First-principles data

cubic CaY3CO3 in Pm-3m, cubic / r2SCAN / shear modulus: 106 GPa / Young's modulus: 256 GPa
Y5Bi4Se in I4/m / r2SCAN+rVV10 / shear modulus: 40 GPa / Young's modulus: 98 GPa
PdCu4Ag in F-43m / r2SCAN / shear modulus: 53.9 GPa / Young's modulus: 144 GPa / Poisson ratio: 0.34 / density: 9.91 g/cm³ / hydrostatic bulk modulus: 148 GPa / universal anisotropy index: 0.19
orthorhombic La2SnSe5 in Pbam, orthorhombic / r2SCAN+rVV10 / shear modulus: 33.1 GPa / Young's modulus: 85.9 GPa / Poisson ratio: 0.30 / density: 6.44 g/cm³ / hydrostatic bulk modulus: 69.6 GPa / universal anisotropy index: 0.36; vs experiment: La2SnSe5 (tetragonal): density = 6.23 g/cm³
monoclinic K3RhCl6 in P21/c, monoclinic / r2SCAN+rVV10 / shear modulus: 11.7 GPa / Young's modulus: 30.2 GPa / Poisson ratio: 0.29 / density: 2.81 g/cm³ / hydrostatic bulk modulus: 24.1 GPa / universal anisotropy index: 0.18
tetragonal CuCd2AlTe4 in I-4, tetragonal / r2SCAN+rVV10 / shear modulus: 19 GPa / Young's modulus: 51 GPa
cubic GaV4S8 / r2SCAN / shear modulus: 50.6 GPa / Young's modulus: 126 GPa / Poisson ratio: 0.24 / density: 3.85 g/cm³ / hydrostatic bulk modulus: 81.3 GPa / universal anisotropy index: 0.12; vs experiment: bulk modulus = 116.3 GPa (single crystal, 295 K, single-crystal synchrotron X-ray diffraction in a diamond anvil cell)
cubic V3Te in Pm-3n, cubic / r2SCAN / shear modulus: 107 GPa / Young's modulus: 270 GPa